DFT results

formula & symmetry & case & theory & remark & result & expt. \\
\hline
MgSrSi & Pnma, orthorhombic & neutral missing Mg atom (VMg), magnesium-rich environment & DFT (r2SCAN) & - & E_f 1.4 eV & - \\
calciotantite (Ta₄CaO₁₁) & - & r2SCAN-optimized structure & G0W0 from r2SCAN, plus r2SCAN's shift by spin-orbit coupling & - & theoretical E_g 5.3 eV & band gap 4.5 eV (optical transmission) \\
Y₅Te₃ & P6₃/mcm, hexagonal & - & r2SCAN+rVV10 & - & reflectance (λ = 450 nm) 41 %; reflectance (λ = 550 nm) 47 %; reflectance (λ = 633 nm) 53 %; reflectance (λ = 650 nm) 55 % & - \\
H₆InGaN₂F₆ & Cm, monoclinic & - & DFT (PBEsol) & doubtful & m_h* (harmonic average over directions) 4.281 m0 & - \\
double perovskite IrLa₂LiO₆ & - & - & DFT (r2SCAN) & - & C44 72.1 GPa; C55 54.9 GPa; C66 62.0 GPa; C15 15.8 GPa; C25 -6.6 GPa; C35 -6.1 GPa & - \\
OsCd2H6 & Fm-3m & - & DFT (r2SCAN) & - & CBM effective mass 0.59 m0 & - \\
Li3CrPu2S6 & C2/m & - & DFT (r2SCAN) & - & theoretical lowest direct bandgap 0.51 eV & - \\
CsTlV2O6 & C2/c & - & r2SCAN+SOC & - & VB spin splitting 0.00 meV; valence-band spin-splitting coefficient α 0.00 eV Å; conduction-band spin splitting Δ_c 0.00 meV; conduction band spin splitting parameter α_c 0.00 eV Å & - \\
Na4AgI5 & Immm & - & DFT (PBEsol) & - & polycrystalline transverse sound velocity 1.465 km/s; Θ_D (elastic) 154.5 K & - \\
Nb₂BaF₁₂ & P1, triclinic & - & DFT (r2SCAN) & - & maximum Pockels coefficient r_max 3.12 pm/V; maximum electro-optic figure of merit n³r 10.0 pm/V; maximum electro-optic figure of merit n³r/ε (ε along the field) 1.78 pm/V & - \\
CaSr₄O₅ & I4/m, tetragonal & conduction-band electrons & HSE06+SOC & - & thermopower at 900 K for a doping level of 1e+18 cm⁻³ -659 μV K⁻¹; thermopower at 900 K for a doping level of 1e+19 cm⁻³ -461 μV K⁻¹; thermopower at 900 K for a doping level of 1e+20 cm⁻³ -266 μV K⁻¹; thermopower at 900 K for a doping level of 1e+21 cm⁻³ -95 μV K⁻¹ & - \\
MoAu4 & R-3m & - & DFT (PBEsol) & - & lowest zone-centre optic mode frequency (negative when imaginary) 32.09 cm⁻¹ & - \\
Pd₃Ti₂ & C2/m, monoclinic & - & hybrid DFT (HSE06) & doubtful: it relaxed to a cell whose proportions differ from the given one's by over 8%; without LO-TO splitting & highest optical phonon frequency at Γ 283 cm⁻¹ & - \\
Al₈FeY₂ & P4/mmm, tetragonal & - & DFT (r2SCAN) & metallic, and in good metals electrons carry most of the heat & ratio of bulk modulus to shear modulus 1.17; longitudinal acoustic velocity 7.02 km/s; S-wave velocity V_S 4.43 km/s; average acoustic velocity 4.88 km/s; characteristic Debye temperature Θ 554 K; minimum phonon thermal conductivity 1.3 W/m·K & - \\
BaBi2O6 & P-31m & (10-10) surface, ending in half a plane of BaO2 over Bi, from the bulk band edges & DFT (r2SCAN) & - & surface ionization potential (IP) 6.8 eV & - \\
C40 CrSi2 & P6222 & -1.5% biaxial strain in the (0001) plane & DFT (PBEsol) & - & average volume per atom 11 Å³/atom & unstrained CrSi2 (P6422): volume 12.02 Å³/atom (diffraction) \\
PaNiCeS₄ & P1̄, triclinic & - & DFT (r2SCAN) & - & average volume per atom 21 Å³/atom & - \\
Fe2Ir & C2/m & (001) surface, 17.5 Å film & hybrid DFT (HSE06) & - & net magnetic moment μ 2.4 μB/atom & - \\
SrCsH₂F & P4/mmm, tetragonal & - & DFT (r2SCAN) & - & hull distance 30 meV per atom; cohesive energy 3.15 eV/atom; volumetric mass density 3.58 g cm⁻³ & - \\
Ru4FeIr4 & I4/mmm & (100) surface, 8.0 Å film & DFT (PBEsol) & - & net magnetic moment μ 0.3 μB/atom & - \\
GeSi₂S₆ & C2/c, monoclinic & hole-type charge carriers & r2SCAN+SOC & - & thermopower at 900 K for a doping level of 1e+18 cm⁻³ 696 μV K⁻¹; thermopower at 900 K for a doping level of 1e+19 cm⁻³ 498 μV K⁻¹; thermopower at 900 K for a doping level of 1e+20 cm⁻³ 303 μV K⁻¹; thermopower at 900 K for a doping level of 1e+21 cm⁻³ 122 μV K⁻¹ & - \\
URb₂O₄ & Cmmm, orthorhombic & - & HSE06+BSE & doubtful & lowest direct exciton binding energy 2.216 eV; optical gap (lowest bright exciton) 2.725 eV & - \\
AlGaTe₃ & Cc, monoclinic & - & r2SCAN+rVV10 & - & net magnetic moment μ 0.0 μB/atom & - \\
C₁₄H₁₂Cl₄Sn & C2/c, monoclinic & - & r2SCAN+rVV10 & - & number of 3p electrons per chlorine atom in filled states 5.3; normalized first moment of the occupied Cl 3p projected density of states about the VBM -2.93 eV & - \\
TiZr₄HfSi₄ (100) surface & P4/m, tetragonal & top layer half a plane of Hf, then Si & DFT (r2SCAN) & - & workfunction 3.6 eV & - \\
InS & Pnnm & electrons & r2SCAN+SOC & - & thermopower at 600 K for a doping level of 1e+18 cm⁻³ -534 μV K⁻¹; thermopower at 600 K for a doping level of 1e+19 cm⁻³ -337 μV K⁻¹; thermopower at 600 K for a doping level of 1e+20 cm⁻³ -156 μV K⁻¹ & - \\
UVP & Pnma & - & DFT (r2SCAN) & - & ρλ along the worst axis 33.3 ×10⁻¹⁶ Ω m²; spin polarisation of the current -2 % & - \\
Au2AsTe & Cm & - & r2SCAN+rVV10 & metallic, and in good metals electrons carry most of the heat & ratio of bulk modulus to shear modulus 2.79; longitudinal acoustic velocity 2.51 km/s; S-wave velocity V_S 1.24 km/s; average acoustic velocity 1.39 km/s; characteristic Debye temperature Θ 144 K; minimum phonon thermal conductivity 0.34 W/m·K & - \\
Na2W2O5N & P4/mmm & - & r2SCAN, from the optical spectrum & - & conduction-electron plasma energy 4.40 eV & - \\
Ga2SbP & I-42d & interstitial H, in the growth that favours it most & r2SCAN with HSE06 band edges & - & defect formation energy at the valence band maximum (q = +1) 1.31 eV; defect formation energy at the valence band maximum (q = 0) 2.42 eV; defect formation energy at the valence band maximum (q = -1) 2.77 eV & - \\
Ir₃YB₄ & P6₃/m, hexagonal & - & DFT (r2SCAN) & - & ρλ along the worst axis 60.5 ×10⁻¹⁶ Ω m² & - \\
AlInP₂(001) [P4̄m2] [zincblende (100)] with a MgGeP₂(001) [I4̄2d] overlayer, coincidence cell 2 & - & - & r2SCAN+rVV10 with HSE06 band edges & not checked against measurements & valence band step from AlInP₂ to MgGeP₂ 0.02 eV; conduction band step from AlInP₂ to MgGeP₂ -0.08 eV & - \\